DFT results

DFT (r2SCAN) run on Rb5Cu4O9 in Immm, no. 71 finished: calculated bandgap = 1.2 eV
vdW-DF-cx run on monoclinic HfO2 in P21/c, -2.25% biaxial strain in the (001) plane, other dimensions held finished: calculated bandgap = 4.0 eV; vs experiment: unstrained HfO2 (monoclinic, P21/c): band gap = 5.8 eV
AM05 run on rock-salt ScSe in Fm-3m finished: calculated bandgap = 0.0 eV
DFT (r2SCAN) run on K3IF2 in P-3m1, no. 164 finished: calculated bandgap = 3.2 eV
r²SCAN+rVV10 run on brucite-type manganous hydroxide finished: calculated bandgap = 1.7 eV
DFT-PBE run on (110)-oriented CsCl-type ZrOs surface, 9.3-Å-thick slab finished: calculated bandgap = 0.0 eV; vs experiment: bulk ZrOs (Pm-3m): band gap = 0 eV (a metal, no gap)
DFT-PBEsol run on (110)-oriented TiW6 surface in C2/m, no. 12, 13.0-Å-thick slab finished: calculated bandgap = 0.0 eV
hybrid DFT (HSE06) run on LiTe2Cl3 in C2/m, no. 12 finished: calculated bandgap = 1.3 eV
RPBE run on Li2CaPbO4 in I-42m, no. 121, cell parameters taken from Li2CaGeO4 finished: calculated bandgap = 1.5 eV
r²SCAN+rVV10 run on Li2IBr in R-3m finished: calculated bandgap = 4.3 eV
hybrid DFT (HSE06) run on PbGeSe2 in R3m, no. 160 finished: calculated bandgap = 0.7 eV
HSE06@PBE run on inverse perovskite barium lithium fluoride, +2% axial strain in the [001] direction finished: calculated bandgap = 8.7 eV; vs experiment: unstrained LiBaF3 (Pm-3m): band gap = 9.8 eV
r²SCAN+rVV10 run on MgICl in P-3m1, no. 164 finished: calculated bandgap = 3.5 eV
HSE06@PBE run on K2PdC2 in P-3m1, no. 164, +0.5% axial strain in the [0001] direction finished: calculated bandgap = 2.3 eV; vs experiment: K2PdC2 (P-3m1): optical gap = 2.55 eV (at the absorption edge's inflection point, at an unstated temperature, by diffuse reflectance, on a powder)
hybrid DFT (HSE06) run on Ba2ZnTeO6 in Fm-3m, no. 225 finished: calculated bandgap = 2.7 eV; vs experiment: Ba2ZnTeO6 (12-layer polytype, R-3m): band gap = 3.52 eV (powder, UV-visible absorption)
hybrid DFT (HSE06) run on silver copper selenide in Cmme, no. 67 finished: calculated bandgap = 1.5 eV
DFT (r2SCAN) run on Li2NCl2 in I4/mmm finished: calculated bandgap = 4.3 eV
hybrid DFT (HSE06) run on TlPdF6 in P4_2/m, no. 84 finished: calculated bandgap = 2.4 eV
DD-r²SCANH with spin-orbit coupling run on Cs2HgCl4 in I4/mmm finished: calculated bandgap = 4.0 eV
HSE06@PBE run on (10-10)-oriented hafnium orthosilicate surface in P6_3mc, no. 186, 5.1-Å-thick slab finished: calculated bandgap = 6.3 eV; vs experiment: bulk HfSiO4 (amorphous): band gap = 6.0 eV
hybrid DFT (HSE06) run on MnTcO3 in R3c, no. 161 finished: calculated bandgap = 2.5 eV
HSE06@PBE run on Al3P2Sb in P3m1 finished: calculated bandgap = 0.8 eV
RPBE run on B2 LuAu in Pm-3m, no. 221 finished: calculated bandgap = 0.0 eV; vs experiment: band gap = 0 eV (CsCl type, a metal, no gap)
hybrid DFT (HSE06) run on In2AlN3 in P-3m1, no. 164 finished: calculated bandgap = 2.3 eV
PBE0 run on KBiF6 in I4/m finished: calculated bandgap = 6.7 eV
hybrid DFT (HSE06) run on K2NbHO3 in I4mm finished: calculated bandgap = 2.8 eV
HSE06@PBE run on gallium(III) arsenide, +1.2% axial strain in the [110] direction finished: calculated bandgap = 1.1 eV; vs experiment: unstrained GaAs (zincblende, F-43m): band gap = 1.42 eV (300 K, spectroscopic ellipsometry)
hybrid DFT (HSE06) run on GeAsSe in P-3m1, no. 164 finished: calculated bandgap = 0.0 eV
hybrid DFT (HSE06) run on germanium monohydride in P6_3mc, no. 186 finished: calculated bandgap = 1.8 eV
hybrid DFT (HSE06) run on bromide of Millon's base in P6_3/mmc, no. 194 finished: calculated bandgap = 1.4 eV
hybrid DFT (HSE06) run on K3TbF6 in R3, no. 146 (remark: 4f levels left out) finished: calculated bandgap = 8.5 eV
DFT-PBE run on SnAu5 in F-43m, no. 216 finished: calculated bandgap = 0.0 eV; vs experiment: SnAu5 (R32): band gap = 0 eV (a metal, no gap)